[r²SCAN] V4Cr5 (100) surface in I4/mmm, No. 139, 8.6 Å thick film: calculated band gap = 0.0 eV
[DD-RSH-CAM with spin-orbit coupling] lanthanum copper oxyselenide in P4/nmm, No. 129: calculated band gap = 3.2 eV; vs experimental value: band gap 2.82 eV (tetragonal, direct)
[HSE06] BiOsO4 in C2/c, No. 15: calculated band gap = 1.5 eV
[HSE06] Wadsley–Roth Nb9O21(PO4) in I-4, No. 82: calculated band gap = 3.7 eV
[r²SCAN] CrRh3Ir6 in P21/m: calculated band gap = 0.0 eV
[HSE06] Tl2Sr(TeO3)2 in C2/m: calculated band gap = 2.4 eV
[HSEsol] C8H7BrO2Ru in P-1, No. 2: calculated band gap = 3.7 eV
[HSE06+D3(BJ)] C2Cl3N in P21/c, No. 14, pressurized to 1.5 GPa: calculated band gap = 5.8 eV
[HSE06] C20H19NO4S in P1, No. 1: calculated band gap = 3.4 eV
[LDA] Mn2Co4AlGe in P4/mmm, +3% uniaxial strain along [001], other dimensions held: calculated band gap = 0.0 eV
[r²SCAN+SOC] TaW2MoSi8 in Cmmm, No. 65: calculated band gap = 0.0 eV
[HSE06] LiCuGeF6 in P-31c, No. 163: calculated band gap = 2.6 eV
[rMGGAC] Ca3BeN2O in P4/mmm: calculated band gap = 1.9 eV
[HSE06] Zn3Ga2Al4Se12 in C2, No. 5: calculated band gap = 2.8 eV
[HSE06] Sr3Rh2O7 in Ccce, No. 68: calculated band gap = 1.0 eV
[HSE06] NiAl2Se4 in R-3m, No. 166: calculated band gap = 2.1 eV
[HSE06] Rb4IrSbCl12 in P4/mmm: calculated band gap = 0.0 eV
[HSE06] Li2TlMnBr6 (100) surface in P-1, No. 2, 5.2 Å thick film (remark: doubtful: the cells may differ in a second way, such as a distortion that only some of them made, so their differences needn't come from the stated change): calculated band gap = 0.7 eV
[r²SCAN] ZrNbPt4 in C2/m, No. 12: calculated band gap = 0.0 eV
[HLE17] diantimony trisulfide in P21/c, No. 14, (010)-plane biaxial strain: +0.8%: calculated band gap = 2.0 eV; vs experimental value: unstrained Sb2S3 (Pnma): band gap 1.7 eV (0 K)
[SCAN0] zirconium trisulphide in P21/m, No. 11, -2.25% axial strain in the [001] direction: calculated band gap = 2.9 eV; vs experimental value: unstrained ZrS3 (P21/m): band gap 1.91 eV
[HSE06] NaCaB5O9 in P21/c, No. 14: calculated band gap = 7.3 eV
[HSE06] zinc-blende cadmium monosulfide: calculated band gap = 1.8 eV; vs experimental value: band gap 2.44 eV (cubic, 0 K value)
[r²SCAN+rVV10] In4As2S3 in Cmc21, No. 36: calculated band gap = 1.3 eV